tetragonal zirconium oxide sulfide, gap: G0W0, wavelength: 193, thickness: 500; an independent-particle absorption spectrum (r2SCAN, shifted to G0W0's gap); calculated height of the onset of absorption above the band gap 0.77 eV; refractive index at 193 nm 2.73; birefringence at 193 nm 0.287
monoclinic Tl4MgNb2O8 (C2/m, #12); an independent-particle absorption spectrum (r2SCAN, shifted to HSE06's gap); calculated height of the onset of absorption above the band gap 0.33 eV; birefringence at 589 nm 0.025; refractive index at 589 nm 2.19
CaFe2O4-type strontium yttrate, gap: HSE06, wavelength: 589, thickness: 500; an independent-particle absorption spectrum (r2SCAN, shifted to HSE06's gap); calculated height of the onset of absorption above the band gap 0.65 eV; refractive index at 589 nm 1.93; birefringence at 589 nm 0.037
wurtzite-stannite CZGeS; an independent-particle absorption spectrum (r2SCAN+rVV10, shifted to HSE06's gap); calculated height of the onset of absorption above the band gap 0.17 eV; birefringence at 589 nm 0.278; refractive index at 589 nm 2.96; vs experiment: Cu2ZnGeS4 (I-4): refractive index 2.65 (at 886 nm, variable-angle spectroscopic ellipsometry)